We ran r²SCAN on Cd3S2Te (I-4m2) (remark: without LO-TO splitting) and found that its highest zone-center phonon frequency is 267 cm⁻¹.
When Zr₆ScGa₂N₃ (C2/m, monoclinic) is calculated with MACE-MPA-0 (machine-learned potential) (remark: without LO-TO splitting), the highest zone-center phonon frequency is 472 cm⁻¹.
We ran HSEsol on AgAuBr₂ (C2/m, monoclinic) (remark: without LO-TO splitting) and found that its highest zone-center phonon frequency is 239 cm⁻¹.
We ran PBEsol on InCdBiCl₆ (P312, trigonal) (remark: without LO-TO splitting) and found that its highest zone-center phonon frequency is 242 cm⁻¹.
We ran r²SCAN on V₃Te₄ (C2/m, monoclinic) (remark: has imaginary modes; without LO-TO splitting) and found that its highest zone-center phonon frequency is 229 cm⁻¹.
When BaTi₂O₅ (Pnma, orthorhombic) is calculated with r²SCAN (remark: without LO-TO splitting), the highest zone-center phonon frequency is 905 cm⁻¹. In experiments on BaTi2O5 (C2), the highest zone-centre phonon is 881.5 cm⁻¹ (confocal Raman).
We ran rVV10 on trigonal FeGa₂S₄ (remark: without LO-TO splitting) and found that its highest zone-center phonon frequency is 416 cm⁻¹.
When Cu₂ZnGeTe₂S₂ (Fmm2, orthorhombic) is calculated with r²SCAN (remark: without LO-TO splitting), the highest zone-center phonon frequency is 303 cm⁻¹.
We ran HISS on Ag₂CoAl₃ (P4/mmm, tetragonal) (remark: without LO-TO splitting) and found that its highest zone-center phonon frequency is 374 cm⁻¹.
We ran PET-OMat-S (machine-learned potential) on Y₂CuAl₃ (P3m1, trigonal) (remark: without LO-TO splitting) and found that its highest zone-center phonon frequency is 360 cm⁻¹.
We ran r²SCAN on YCu₂ScO₄ (P-3m1, trigonal) (remark: without LO-TO splitting) and found that its highest zone-center phonon frequency is 737 cm⁻¹.
When K₂BaSnI₆ (R3, rhombohedral) (uniaxial strain ∥ [11-20]: +0.8%) is calculated with HSE06 (remark: without LO-TO splitting), the highest zone-center phonon frequency is 105 cm⁻¹.